DFT results

GGA-PBEsol predicts that In₂O₃ (space group #152) (remark: doubtful: the gap is so narrow that the bands may be inverted) has a CBM effective mass of 0.13 m_e. Experiment gives In2O3 (Ia-3) an electron mass of 0.3 m_e (density-of-states).
anisotropic Eliashberg theory in PBEsol gives CaH₄Y (space group #123) a Tc (aniso. Eliashberg) of 0.0 K.
the Wannier-Mott model (on r2SCAN's masses and permittivity) predicts that BaInKSb₂ (space group #46) has an exciton radius in the hydrogenic Wannier-Mott model of 11.0 Å and an exciton binding energy Eb (Wannier–Mott model) of 0.078 eV.
PBEsol with the coupling to phonons gives La6YTh (space group Fm-3m) an electronic heat capacity coefficient γel of 100.75 mJ/(mol K²).
DFT-LDA gives a 2D form of CO₂Si₂ (space group #119) (3 layers thick) a cleaving energy of 0.2 J/m².
r2SCAN+rVV10 gives Cl₅Te₂Zr (space group #2) a volumetric mass density of 3.64 g/cm3 and a cohesive energy of 3.66 eV atom⁻¹.
GGA-PBEsol predicts that defect chalcopyrite Al₂Se₄Zn has a volume of 24 Å³ per atom. When it is measured, the volume is 23.58 Å³/atom (diffraction).
r2SCAN meta-GGA predicts that GeK₂O₄Zn (space group #82) has a mh* along the heaviest direction of 8.28 m_e, a splitting between the top two valence bands at the VBM of 0.35 eV, a smallest splitting between the lowest and next conduction bands near the conduction band minimum of 3.62 eV and a minimum energy spacing between the highest and second-highest valence bands near the band edge of 0.27 eV.
r2SCAN0 gives BeSiF6 (space group Fm-3m) a calculated band gap of 12.2 eV.
Boltzmann equation in r2SCAN+rVV10 gives Ba3ReN4I (space group P21/m) (temperature: 300) an orientation-averaged phonon thermal conductivity at 300 K from r²SCAN Boltzmann transport calculations of 1.21 W/(m K).
r2SCAN+U predicts that Ba₂CrO₆Ru (space group #225) has a maximum local moment m_max of 2.32 μ_B, a magnetisation μ0M of 0.00 T and a FM stabilisation energy against the most favourable competing order of -236 meV per magnetic atom.
PBEsol, harmonic predicts that AuScSi (space group #216) (element: Au) has a lowest zone-centre optic phonon wavenumber calculated with PBEsol (negative when imaginary) of 220 cm-1, a PBEsol maximum zone-center phonon frequency without the nonanalytic term of 268 cm-1, a lowest phonon frequency at cell-doubling q-points (PBEsol, negative if imaginary) of 68 cm-1, a PBEsol frequency of the most unstable phonon mode (negative, or 0 if no mode is unstable) of 0 cm-1, a PBEsol highest phonon frequency ω_max of 318 cm-1 and a ⟨ωph⟩ from PBEsol of 200 cm-1.
r2SCAN meta-GGA gives InPtTa (space group #216) a ΔHf of -0.5 eV atom⁻¹.
GGA-PBEsol predicts that Nb₂O₁₀Sr₃Ti (space group #63) has a ΔHf of -3.1 eV atom⁻¹.
GGA-PBEsol gives alpha-Zr (space group #194) (-1% (0001) biaxial strain) a phonon-induced electrical resistivity parallel to the basal plane at 300 K of 57.59 μΩ cm, a phonon-limited resistivity along the c axis at 300 K of 43.94 μΩ cm and an average distance an electron travels between collisions at 300 K of 2.883 nm. As measured, unstrained Zr (α, hcp, P63/mmc) has a resistivity of 41 μΩ cm (298 K).
r2SCAN+rVV10 predicts that Ca₄C₃H₄ (space group #12) has a volume of 13 Å³ per atom.
DFT-LDA predicts that rock-salt SSc (space group #225) has a mean density of states in a window of roughly ±0.2 eV centred on EF of 0.492 states/eV per atom, an average Fermi velocity of 7.652 10⁵ m/s, a directionally averaged bare plasma frequency of 6.886 eV and an orientation-averaged ρλ product of 8.353 10⁻¹⁶ Ω m².
SevenNet-0 (machine-learned potential) predicts that CHfMoNb (space group #187) (remark: without LO-TO splitting) has a highest-frequency Γ mode without LO–TO splitting of 478 cm-1.
PET-OMAD-S (machine-learned potential) gives Be₅Pd (space group #216) a longitudinal acoustic velocity (polycrystalline average) of 8.014 km/s, a S-wave velocity of the polycrystalline material of 5.024 km/s and a θD^el of 798.1 K.
GGA-PBEsol predicts that CNNaO (space group #160) has a volume of 14 Å³ per atom. Experiment gives it a volume of 13.93 Å³/atom (diffraction).
r2SCAN meta-GGA predicts that delafossite CuO₂Rh (space group #166) has a volumetric mass density of 7.04 g/cm3, a formation energy with respect to competing phases of -50 meV/atom and a cohesive energy of 4.56 eV atom⁻¹.
PBE+D3(BJ) gives a 2D form of HfSTe (bilayer, parallel stacking, Te over Hf) a mean density of states in a window of roughly ±0.2 eV centred on EF of 0.216 states/eV per atom and a bilayer binding energy of 0.378 J/m².
r2SCAN meta-GGA predicts that CoFeIr₂ (space group #10) has a volumetric mass density of 15.87 g/cm3, a formation energy with respect to competing phases of 57 meV/atom, a cohesive energy of 5.97 eV atom⁻¹ and a Fermi-level density of states of 0.84 per eV per atom.
HSE06 hybrid DFT gives AgAl₂LiS₄ (space group #7) a calculated minimum direct energy gap of 4.24 eV.